Task: estimate the r2SCAN meta-GGA result for Mo2Ni3Ga8 (I-43d, No. 220).
Answer: calculated bandgap energy 0.0 eV

Task: estimate the r²SCAN+rVV10 result for GeAs (germanium arsenide) (R3m, No. 160).
Answer: calculated bandgap energy 0.0 eV
Experimentally, GeAs (monoclinic layered, C2/m) has a band gap of 0.8 eV (single crystal, 77 K, scanning tunnelling spectroscopy).

Q: What does GGA-PBEsol give for ScRhPdPb (F-43m, No. 216)?
A: The calculated bandgap energy is 0.0 eV.

Q: What does optB88-vdW give for Ge4Te3I2 (Cm, No. 8)?
A: The calculated bandgap energy is 1.0 eV.

Task: estimate the BLYP result for Ti2CN (R3m).
Answer: calculated bandgap energy 0.0 eV

Task: estimate the HSE06@PBE result for LiBGeO4 (I-4, No. 82) (at 1.5 GPa).
Answer: calculated bandgap energy 6.7 eV

Task: estimate the r²SCANh result for ZnBe2N2 (P63mc, No. 186).
Answer: calculated bandgap energy 3.6 eV

Q: What does r2SCAN meta-GGA give for HfGe2O6 (P-31m, No. 162)?
A: The calculated bandgap energy is 4.6 eV.